DFT results

| formula | symmetry | case | theory | remark | result | measured |
|---|---|---|---|---|---|---|
| V(PO4)F | C2/c | - | r2SCAN+U and HSE06 | - | strongest infrared line 905 cm-1; strongest infrared line's intensity 3106 km/mol; total infrared intensity 11747 km/mol; highest polar longitudinal frequency 1200 cm-1 | - |
| ordered Rb0.5Na0.5AlSi | P4mm | - | r2SCAN | - | field gradient Vzz (Rb) -1.57 ×10²¹ V/m²; field gradient's asymmetry (Rb) 0.00; quadrupole coupling size (Rb) 5.07 MHz; highest NQR line (Rb) 2.54 MHz; field gradient Vzz (Na) 1.32 ×10²¹ V/m²; field gradient's asymmetry (Na) 0.00 | - |
| TaBaSbO6 | P-31c | at 600 K | r2SCAN | - | lattice thermal conductivity within one 100 nm grain (a) 2.4 W/(m K); lattice thermal conductivity within one 100 nm grain (b) 2.4 W/(m K); lattice thermal conductivity within one 100 nm grain (c) 1.1 W/(m K) | - |
| RhHgNaF6 | P-31c | - | r2SCAN | - | energy above hull 11 meV/atom; cohesive energy 3.38 eV/atom; density 5.87 g/cm³; formation energy with spin-orbit coupling -2.017 eV/atom | - |
| ErNdK2Se4 | P2/m | - | r2SCAN+rVV10 | 4f levels left out | energy above hull 7 meV/atom; density 5.02 g/cm³ | - |
| YNbO8Te2 | Cmce | - | r2SCAN shifted to the HSE06 gap | - | refractive index at 589 nm (along a) 2.26; refractive index at 589 nm (along b) 2.12; refractive index at 589 nm (along c) 2.09 | - |
| MoTiSi4 | P4/mmm | spin-orbit: if heavy | r2SCAN | - | resistivity at 300 K of a square wire 8 nm wide in r2SCAN, with any correction for spin-orbit coupling 34.1 μΩ cm | - |
| PtMn3 | Pm-3n | spins parallel | LDA | - | density of states within about 0.2 eV of the Fermi level 1.462 states/eV per atom; spin polarisation near the Fermi level 15.50 %; largest spin moment on one atom 0.369 μB | PtMn3 (Pm-3m): ordered moment = 3 μB (for Mn, 77 K, neutron powder diffraction) |
| K2BiMoO8P | Ibca | - | r2SCAN | - | quadrupole coupling size (Bi) 49.7 MHz; highest NQR line (Bi) 8.19 MHz; field gradient Vzz (Mo) 2.99 ×10²¹ V/m²; field gradient's asymmetry (Mo) 0.74; quadrupole coupling size (Mo) 1.59 MHz; highest NQR line (Mo) 0.439 MHz | - |
| TlEuMo2O8 | P4/nnc | - | r2SCAN | without LO-TO splitting | highest zone-center phonon 925 cm⁻¹ | - |
| ordered Ba0.5Ca0.5Te2 | P4/nbm | - | r2SCAN with spin–orbit coupling | The undoped crystal's own electrons and holes change the coefficient by 10 μV/K or more up to 10¹⁹ per cm³ at 600 K and up to 10¹⁹ at 900 K, and the second set's often at heavier doping and lower temperature too. Those values, of which some even have their sign reversed, hang on the gap, and on giving electrons and holes the same relaxation time. r2SCAN usually makes a gap too narrow. HSE06 gives these bands a gap of 0.80 eV | undoped conductivity over relaxation time (300 K) 0.00049 ×10¹⁸ per Ω m s; undoped conductivity over relaxation time (600 K) 0.13 ×10¹⁸ per Ω m s; undoped conductivity over relaxation time (900 K) 1.0 ×10¹⁸ per Ω m s | - |
| CH on WSe2 | - | - | r2SCAN+rVV10 | - | binding energy 15.4 meV/Å²; spacing 2.81 Å; interface dipole -0.0763 eV | - |
| InSbO4 | Cmmm | - | r2SCAN | - | shear modulus 84.1 GPa; Young's modulus 219 GPa; Poisson ratio 0.30; density 6.76 g/cm³; hydrostatic bulk modulus 177 GPa; universal anisotropy index 2.1 | InSbO4 (tetragonal, P42/mnm): density = 6.89 g/cm³ (calculated from lattice parameters) |
| CaSc3B4O12 | R32 | - | r2SCAN | - | rms displacement at 298 K (Ca, c) 0.104 Å; rms displacement at 298 K (Ca, perpendicular to c) 0.106 Å; rms displacement at 298 K (Sc, c) 0.084 Å; rms displacement at 298 K (Sc, perpendicular to c) 0.072 Å; rms displacement at 298 K (B, c) 0.088 Å; rms displacement at 298 K (B, perpendicular to c) 0.074 Å | - |
| SnCuLaTeSe2 | Cmcm | - | r2SCAN+rVV10 | - | density 6.11 g/cm³ | - |
| layered perovskite TiSr2O4 | - | start: r²SCAN | G0W0 from r2SCAN | - | least direct gap by G0W0 from r2SCAN 4.30 eV; excess of the least direct gap over the band gap by G0W0 from r2SCAN 0.29 eV | - |